Compound	Space group	System	Functional	Remark	Result	experimental value
CdTe co-doped with 10^19.2 cm⁻³ As and 10^17 cm⁻³ Cl and grown at 1000 °C with an anion share of 0.3	-	-	VASP (PBEsol with hybrid band edges)	-	log10 p (cm^-3) 18.23; acceptor depth 0.0729 eV; decimal logarithm of the solubility in atoms per cubic centimetre 19.14; supersaturation of the dopant 0.0269 eV	-
orthorhombic NaO2	Pnnm	-	DFT-HSE06	-	formation enthalpy -0.77 eV per atom	NaO2 (Fm-3m): formation enthalpy = -260.2 kJ/mol (298 K)
tetragonal LiPN2	I-42d	-	r²SCAN+rVV10	-	theoretical density 2.97 g/cc; atomisation energy per atom 4.70 eV per atom	-
rock-salt SnSb	Fm-3m	-	DFT-PBEsol	-	cell length a 6.087 Å; theoretical density 7.082 g/cc; average distance from each atom to its closest neighbor 3.043 Å; average distance between Sb and its 6 nearest neighbours 3.043 Å	a = 6.13 Å (NaCl type), density = 6.94 g/cm³ (B1)
monoclinic Sn2BiNaTe4	C2/m	-	r²SCAN, of the electrons alone, at long wavelengths	-	refractive index (RI) 4.921; double refraction 0.830	-
AgAl	P213	-	DFT-PBEsol	-	theoretical density 6.840 g/cc; average distance from each atom to its closest neighbor 2.644 Å; cell length a 5.078 Å; mean distance between the silver site and the 13 closest atoms 2.910 Å	-
hexagonal NbKS2	P63/mmc	-	r²SCAN+rVV10 with independent particles and HSE06's gap, where absorption reaches 1 per μm	by direct transitions alone, 0.29 eV above the indirect gap	photon energy at α = 1 × 10⁴ cm⁻¹ 1.65 eV	-
delafossite CuAlO2	R-3m	-	DFT-r2SCAN	-	GH 89.56 GPa; modulus of elasticity (Hill average) 232.2 GPa; elastic stiffness constant C11 323.8 GPa; elastic stiffness constant C12 81.43 GPa; elastic stiffness constant C13 90.57 GPa	-
cubic Zn2IrLi	Fm-3m	-	DFT-r2SCAN	-	formation enthalpy -0.37 eV per atom	-
rock-salt CdO	-	+1.5% biaxial strain in the (111) plane	DFT-PBEsol	-	cell length a 4.712 Å; theoretical density 8.158 g/cc; average distance from each atom to its closest neighbor 2.356 Å; minimum first-shell coordination distance d_min of Cd 2.356 Å; maximum distance from Cd to its first-shell neighbors 2.356 Å; out-of-plane strain normal to (111) -1.641 %	unstrained CdO (Fm-3m): a = 4.695 Å (diffraction); unstrained CdO (rock-salt, Fm-3m): density = 8.15 g/cm³
Cd2InAlS4	I-42m	-	a calculation of effective masses (r²SCAN on HSE06's structure, without spin-orbit coupling)	-	smallest principal effective mass of holes 0.46 m_e; effective hole mass mh* along the direction of largest mass 4.25 m_e; energy separation to the next band at the valence band maximum 1.92 eV; minimum energy separation to the next conduction band for states near the CBM 1.05 eV; smallest r2SCAN-calculated vertical energy distance from the hole band to the next band near the VB edge 1.84 eV	-
CuPt-ordered Al0.5Ga0.5As	-	(11-20) surface plane, 10.0 Å film	HSE06@PBE	-	calculated Eg 1.35 eV	-
A15 Mo3Al	Pm-3n	at 3 GPa	DFT-PBEsol	-	electron-phonon coupling strength λ 0.283; electron MFP at 300 K 8.461 nm	-
rock-salt HfN	-	+2.4% biaxial strain in the (110) plane	DFT-PBE	-	density of states within about 0.2 eV of the Fermi energy 0.312 states/eV per atom; mean Fermi velocity ⟨vF⟩ 10.45 10⁵ m/s; Drude plasma energy ħω_p averaged over directions 8.822 eV; ρ × λ (directional average) 7.008 10⁻¹⁶ Ω m²; strain energy Es 20.22 meV/atom; average in-plane stress (tensile positive) 11.17 GPa	HfN (Fm-3m): plasma energy = 8.09 eV (film, 295 K, Drude-Lorentz fit to published optical spectra)
trigonal Lu2O2Te	P-3m1	-	DFT-r2SCAN	-	theoretical density 9.49 g/cc; atomisation energy per atom 6.40 eV per atom	-
triclinic Hg3TeI2	P1	-	rev-vdW-DF2	-	formation enthalpy -0.14 eV per atom	-